DFT results

At the r2SCAN+rVV10 level, PaDy3Tl3S8 (R-3m) shows a m*_DOS (electrons) of 1.9 m_e, an effective density of states for electrons at T = 300 K of 6.5e+19 cm^-3, an energy separation to the next conduction band of the same spin of 0.15 eV, a spin splitting between the conduction band edges of 0.16 eV, a mh* of 28 m_e and a DOS effective mass m*_DOS (holes) of 8.5 m_e.

According to r2SCAN+SOC, Ta3W2CN4 (P3m1) has a volume per atom of 10.6 A^3/atom.

Experiment gives Nd2CuO4 (I4/mmm) a static permittivity of 19.3 (single crystal, in the basal plane, 300 K, infrared reflectance). At the PBE0 level, T′-Nd2CuO4 (I4/mmm) shows a total (electronic + ionic) dielectric constant of 16.5.

At the r2SCAN level, AlAuAg2F6 (C2/m) (at 300 K) shows a frequency below which phonons contribute 50% of κL in 100 nm grains of 44 cm^-1 and a frequency below which phonons contribute 90% of κL in 100 nm grains of 250 cm^-1.

According to r2SCAN, CsSc3Se2O6F6 (P-3m1) has an energy above the ground-state hull of 0.0 meV atom⁻¹, a cohesion energy of 5.20 eV per atom and a ρ_calc of 3.53 g/cm³.

At the r2SCAN + SOC level, ordered CsMg0.5Zn0.5P (Ibam) shows a SOC-induced valence-band spin splitting of 0.00 meV, a VB spin-splitting coefficient α of 0.00 eV Å, a SOC-induced conduction-band spin splitting of 0.00 meV and a conduction-band spin-splitting constant α of 0.00 eV Å.

According to r2SCAN, Ga3Ca2Ba2 (C2/m) has a saturation magnetic polarisation Js of 0.016 T and a spin polarization at EF of 11 %.

At the r2SCAN level, V_N⁰ in Tb4N2Se3 (C2/m) (N-rich) shows a formation energy without structural relaxation of 4.35 eV.

At the r2SCAN+rVV10 level, Fm-3m Pt(110) on Fm-3m HfO2(110), fit 4 shows a shortest interatomic distance across the interface of 2.12 Å and an interfacial dipole shift of 1.75 eV.

At the r2SCAN+rVV10 with HSE06 band edges level, F_Te in BiSiTe3 (R-3) (in the growth that favours it most) (remark: further charges may be stable) shows an E_form at the VBM (q = +1) of 0.75 eV and an E_form at the VBM (q = -1) of 2.93 eV.

According to r2SCAN, Mn2FeNi (Pmm2) (at 6 GPa) has a lattice parameter a of 2.436 Å, a b-axis length of 3.869 Å, a unit-cell edge length c of 4.255 Å, a ρ_calc of 9.294 g/cm³, an average nearest-neighbor distance of 2.385 Å and a shortest Ni–neighbor distance in the first coordination shell of 2.389 Å.

According to r2SCAN+rVV10 with HSE06 band edges, Li_Zn in ordered Mg0.5Zn0.5Se (Cm) (site 2a at 0.75 0 0.25, in the growth that favours it most) (remark: further charges may be stable) has a defect formation energy with EF halfway between the VBM and CBM of 0.15 eV.

At the r2SCAN level, Cr on Si(001) shows a γ_int of 0.958 J m-2.

At the HSE06 level, Dy4Si2O7S3 (I41/amd) (remark: 4f levels left out) shows a calculated minimum direct energy gap of 3.61 eV.

At the HSE06 level, a neutral Ga interstitial in TiGa (P-1) (32-atom cell, Ti-rich) (remark: doubtful: it includes the strain energy of another functional's geometry) shows an E_f of 2.41 eV.

At the r2SCAN level, PtIrLa2 (P-3m1) shows an unscreened Drude ħω_p of 4.51 eV, a lowest of the three principal unscreened plasma energies of 3.72 eV, a ħω of the lowest plasmon of 9.10 eV, a solar energy absorption of an opaque layer of 51 %, a daylight transmittance of a 10 nm film of 42 % and a hyperbolic bandwidth of 0.00 eV.